DFT results

| crystal | space group | measured | theory | result |
|---|---|---|---|---|
| Ba3Cu4Si4 | C2/m | - | r²SCAN | distance to the convex hull 105 meV/atom; cohesive energy per atom 3.94 eV/atom; DOS(EF) 0.56 per eV per atom; band-structure Sommerfeld coefficient γ_band 14.4 mJ/(mol K²); ρ 5.27 g/cm³ |
| CaAuIn3 | I4mm | - | r²SCAN | distance to the convex hull 28 meV/atom; cohesive energy per atom 3.04 eV/atom; DOS(EF) 0.28 per eV per atom; band-structure Sommerfeld coefficient γ_band 3.35 mJ/(mol K²); ρ 7.66 g/cm³; ΔHf (incl. SOC) -0.510 eV/atom |
| ScFeGa2 | Pnma | - | r²SCAN | distance to the convex hull 49 meV/atom; cohesive energy per atom 4.02 eV/atom; DOS(EF) 0.42 per eV per atom; band-structure Sommerfeld coefficient γ_band 3.96 mJ/(mol K²); ρ 6.19 g/cm³ |
| Y3P2 | Pnma | - | r²SCAN | distance to the convex hull 72 meV/atom; cohesive energy per atom 5.26 eV/atom; DOS(EF) 0.52 per eV per atom; band-structure Sommerfeld coefficient γ_band 6.10 mJ/(mol K²); ρ 4.65 g/cm³ |
| Al | Im-3m | Al (Fm-3m): Sommerfeld coefficient 1.35 mJ/(mol K²) (from the low-temperature heat capacity); Al (fcc, Fm-3m): cohesive energy 3.39 eV per atom; Al (phase not stated): density 2.7 g/cm³ (293 K, cubic) | r²SCAN | distance to the convex hull 114 meV/atom; cohesive energy per atom 3.48 eV/atom; DOS(EF) 0.39 per eV per atom; band-structure Sommerfeld coefficient γ_band 0.91 mJ/(mol K²); ρ 2.76 g/cm³ |
| Au14SnSb | Amm2 | - | r²SCAN | distance to the convex hull 52 meV/atom; cohesive energy per atom 3.33 eV/atom; DOS(EF) 0.31 per eV per atom; band-structure Sommerfeld coefficient γ_band 11.8 mJ/(mol K²); ρ 16.1 g/cm³; ΔHf (incl. SOC) 0.033 eV/atom |
| ZrRuGa | P-62m | - | r²SCAN | distance to the convex hull 64 meV/atom; cohesive energy per atom 5.59 eV/atom; DOS(EF) 0.72 per eV per atom; band-structure Sommerfeld coefficient γ_band 5.10 mJ/(mol K²); ρ 8.64 g/cm³ |
| Ba2AgIn3Ge4 | P-4m2 | - | r²SCAN | distance to the convex hull 64 meV/atom; cohesive energy per atom 3.34 eV/atom; DOS(EF) 0.34 per eV per atom; band-structure Sommerfeld coefficient γ_band 8.0 mJ/(mol K²); ρ 6.52 g/cm³ |
| La3Rh6Sb2 | Im-3m | - | r²SCAN | distance to the convex hull 24 meV/atom; cohesive energy per atom 5.31 eV/atom; DOS(EF) 0.50 per eV per atom; band-structure Sommerfeld coefficient γ_band 13.0 mJ/(mol K²); ρ 9.54 g/cm³; ΔHf (incl. SOC) -0.804 eV/atom |
| Ca2Sn | P63/mmc | Ca2Sn (Pnma): density 3.47 g/cm³ (single crystal, 273 K) | r²SCAN | distance to the convex hull 18 meV/atom; cohesive energy per atom 3.22 eV/atom; DOS(EF) 0.09 per eV per atom; band-structure Sommerfeld coefficient γ_band 0.63 mJ/(mol K²); ρ 3.67 g/cm³; ΔHf (incl. SOC) -0.749 eV/atom |
| GdUTe4 | Imm2 | - | r²SCAN+rVV10 | distance to the convex hull 0.0 meV/atom; cohesive energy per atom 4.62 eV/atom; DOS(EF) 0.51 per eV per atom; band-structure Sommerfeld coefficient γ_band 7.20 mJ/(mol K²); ρ 8.14 g/cm³; ΔHf (incl. SOC) -1.223 eV/atom |
| PtIr2Te6 | C2/m | - | r²SCAN+rVV10 | distance to the convex hull 66 meV/atom; cohesive energy per atom 4.35 eV/atom; DOS(EF) 0.32 per eV per atom; band-structure Sommerfeld coefficient γ_band 6.84 mJ/(mol K²); ρ 10.1 g/cm³; ΔHf (incl. SOC) -0.293 eV/atom |
| La6AgTe5 | C2/m | - | r²SCAN+rVV10 | distance to the convex hull 13 meV/atom; cohesive energy per atom 4.98 eV/atom; DOS(EF) 0.59 per eV per atom; band-structure Sommerfeld coefficient γ_band 16.6 mJ/(mol K²); ρ 6.56 g/cm³; ΔHf (incl. SOC) -1.558 eV/atom |
| ScRhPtCu | F-43m | - | r²SCAN | distance to the convex hull 92 meV/atom; cohesive energy per atom 5.46 eV/atom; DOS(EF) 0.49 per eV per atom; band-structure Sommerfeld coefficient γ_band 4.64 mJ/(mol K²); ρ 11.33 g/cm³; ΔHf (incl. SOC) -0.682 eV/atom |
| Y4Rh | I41/amd | - | r²SCAN | distance to the convex hull 39 meV/atom; cohesive energy per atom 4.76 eV/atom; DOS(EF) 0.92 per eV per atom; band-structure Sommerfeld coefficient γ_band 10.85 mJ/(mol K²); ρ 5.08 g/cm³ |
| Hf2TaFe3 | P4/mmm | - | r²SCAN | distance to the convex hull 87 meV/atom; cohesive energy per atom 5.89 eV/atom; DOS(EF) 0.48 per eV per atom; band-structure Sommerfeld coefficient γ_band 6.78 mJ/(mol K²); ρ 12.95 g/cm³; ΔHf (incl. SOC) -0.120 eV/atom |
| BaPtN | P42/mmc | - | r²SCAN | distance to the convex hull 0.0 meV/atom; cohesive energy per atom 4.94 eV/atom; DOS(EF) 0.28 per eV per atom; band-structure Sommerfeld coefficient γ_band 2.01 mJ/(mol K²); ρ 9.14 g/cm³; ΔHf (incl. SOC) -0.754 eV/atom |
| NiPd4Pt2 | Cmmm | - | r²SCAN | distance to the convex hull 75 meV/atom; cohesive energy per atom 4.62 eV/atom; DOS(EF) 1.10 per eV per atom; band-structure Sommerfeld coefficient γ_band 18.06 mJ/(mol K²); ρ 14.16 g/cm³; ΔHf (incl. SOC) 0.006 eV/atom |
| NbPd6Ga | P4/mmm | - | r²SCAN | distance to the convex hull 0.0 meV/atom; cohesive energy per atom 4.72 eV/atom; DOS(EF) 0.20 per eV per atom; band-structure Sommerfeld coefficient γ_band 3.68 mJ/(mol K²); ρ 11.11 g/cm³ |
| SrSc4Mg5 | P4/mmm | - | r²SCAN | distance to the convex hull 42 meV/atom; cohesive energy per atom 2.66 eV/atom; DOS(EF) 0.88 per eV per atom; band-structure Sommerfeld coefficient γ_band 20.7 mJ/(mol K²); ρ 2.53 g/cm³ |
| LaMgPdGe2 | I-4m2 | - | r²SCAN | distance to the convex hull 0.0 meV/atom; cohesive energy per atom 4.32 eV/atom; DOS(EF) 0.27 per eV per atom; band-structure Sommerfeld coefficient γ_band 3.15 mJ/(mol K²); ρ 6.79 g/cm³ |
| Ba2Pt6BAs | R-3m | - | r²SCAN | distance to the convex hull 70 meV/atom; cohesive energy per atom 5.41 eV/atom; DOS(EF) 0.43 per eV per atom; band-structure Sommerfeld coefficient γ_band 10.2 mJ/(mol K²); ρ 12.97 g/cm³; ΔHf (incl. SOC) -0.650 eV/atom |
| DyNi4B | P6/mmm | - | r²SCAN | distance to the convex hull 0.0 meV/atom; DOS(EF) 0.37 per eV per atom; band-structure Sommerfeld coefficient γ_band 5.22 mJ/(mol K²); ρ 9.36 g/cm³ |
| SrCo2Si2 | Fddd | - | r²SCAN | distance to the convex hull 20 meV/atom; cohesive energy per atom 4.55 eV/atom; DOS(EF) 0.44 per eV per atom; band-structure Sommerfeld coefficient γ_band 5.20 mJ/(mol K²); ρ 5.12 g/cm³ |
| Sc4Rh2CuGa | R-3m | - | r²SCAN | distance to the convex hull 46 meV/atom; cohesive energy per atom 4.96 eV/atom; DOS(EF) 0.51 per eV per atom; band-structure Sommerfeld coefficient γ_band 9.52 mJ/(mol K²); ρ 6.25 g/cm³ |
| MnNi3Pt12 | P4/mmm | - | r²SCAN | distance to the convex hull 18 meV/atom; cohesive energy per atom 5.52 eV/atom; DOS(EF) 1.21 per eV per atom; band-structure Sommerfeld coefficient γ_band 45.6 mJ/(mol K²); ρ 18.46 g/cm³; ΔHf (incl. SOC) -0.177 eV/atom |
| Sc6SnGe2S3 | C2/m | - | r²SCAN | distance to the convex hull 74 meV/atom; cohesive energy per atom 5.11 eV/atom; DOS(EF) 0.29 per eV per atom; band-structure Sommerfeld coefficient γ_band 8.3 mJ/(mol K²); ρ 4.33 g/cm³; ΔHf (incl. SOC) -1.440 eV/atom |
| Cu2PaF8 | I-42m | - | r²SCAN | distance to the convex hull 34 meV/atom; cohesive energy per atom 4.84 eV/atom; DOS(EF) 0.99 per eV per atom; band-structure Sommerfeld coefficient γ_band 25.6 mJ/(mol K²); ρ 6.01 g/cm³; ΔHf (incl. SOC) -2.923 eV/atom |
| KRu2O8 | C2/m | - | r²SCAN | distance to the convex hull 57 meV/atom; cohesive energy per atom 4.24 eV/atom; DOS(EF) 0.59 per eV per atom; band-structure Sommerfeld coefficient γ_band 15.3 mJ/(mol K²); ρ 3.28 g/cm³ |
| Ba2Pt3AgBi4 | P-4m2 | - | r²SCAN+rVV10 | distance to the convex hull 18 meV/atom; cohesive energy per atom 4.26 eV/atom; DOS(EF) 0.42 per eV per atom; band-structure Sommerfeld coefficient γ_band 9.9 mJ/(mol K²); ρ 11.3 g/cm³; ΔHf (incl. SOC) -0.569 eV/atom |
| Cu3Ag3Zn2 | Pm | - | r²SCAN | distance to the convex hull 92 meV/atom; cohesive energy per atom 2.87 eV/atom; DOS(EF) 0.26 per eV per atom; band-structure Sommerfeld coefficient γ_band 4.80 mJ/(mol K²); ρ 9.42 g/cm³ |
| Pt9Sn2Sb | P4/mmm | - | r²SCAN | distance to the convex hull 51 meV/atom; cohesive energy per atom 5.31 eV/atom; DOS(EF) 0.28 per eV per atom; band-structure Sommerfeld coefficient γ_band 8.0 mJ/(mol K²); ρ 17.83 g/cm³; ΔHf (incl. SOC) -0.259 eV/atom |